Rb2MgZnF6 (P4/mmm) | DFT-r2SCAN | theoretical lowest direct bandgap 6.49 eV
trigonal Ba$_3$Bi$_2$TeO$_9$ (P$\bar{3}$c1, trigonal), CB electrons | r2SCAN with spin–orbit coupling | thermoelectric power at 300 K and a carrier density of 1e+18 cm⁻³ -420 μV/K | thermoelectric power at 300 K and a carrier density of 1e+19 cm⁻³ -228 μV/K | thermoelectric power at 300 K and a carrier density of 1e+20 cm⁻³ -76 μV/K | thermoelectric power at 300 K and a carrier density of 1e+21 cm⁻³ -24 μV/K
ThIr (Cmcm) | DFT-r2SCAN (remark: metallic, and in good metals electrons carry most of the heat) | bulk-to-shear modulus ratio 6.53 | v$_l$ 3.34 km/s | v$_t$ 1.19 km/s | mean sound velocity v$_m$ 1.35 km/s | Debye temperature (Θ$_D$) 141 K | theoretical minimum κ$_L$ 0.39 W/m-K [experimental value: Debye temperature 176.6 K (orthorhombic, calorimetric, relaxation calorimetry)]
monoclinic Ca$_2$Os$_2$Ge$_2$C (C2/m, monoclinic) | DFT (LDA) | D(E) averaged from about 0.2 eV below to about 0.2 eV above E$_F$ 0.347 states/eV per atom
tetragonal BeMgSe$_2$ (P$\bar{4}$m2, tetragonal) | WC | electron effective mass 0.27 m₀
orthorhombic HfTi$_2$Ir$_2$In$_3$ (Amm2, orthorhombic) | DFT-r2SCAN | Ti NQCC (absolute value) 30.3 MHz | highest pure quadrupole resonance frequency of titanium 6.41 MHz
AgBr(100) with an IrP$_3$(100) overlayer | r2SCAN+rVV10 | work of separation (WoS) 0.68 J/m² | minimum atom–atom distance between film and substrate 2.39 angstrom | interface dipole barrier -0.18 eV
triclinic Cs$_3$Ga$_3$V$_4$O$_{16}$ (P$\bar{1}$, triclinic) | DFT-r2SCAN | V 3d PDOS per atom integrated over occupied states 2.9 | occupied V 3d band center relative to the valence band maximum -3.19 eV | O 2p PDOS per atom integrated over occupied states 4.8 | occupied O 2p band center relative to the valence band maximum -2.25 eV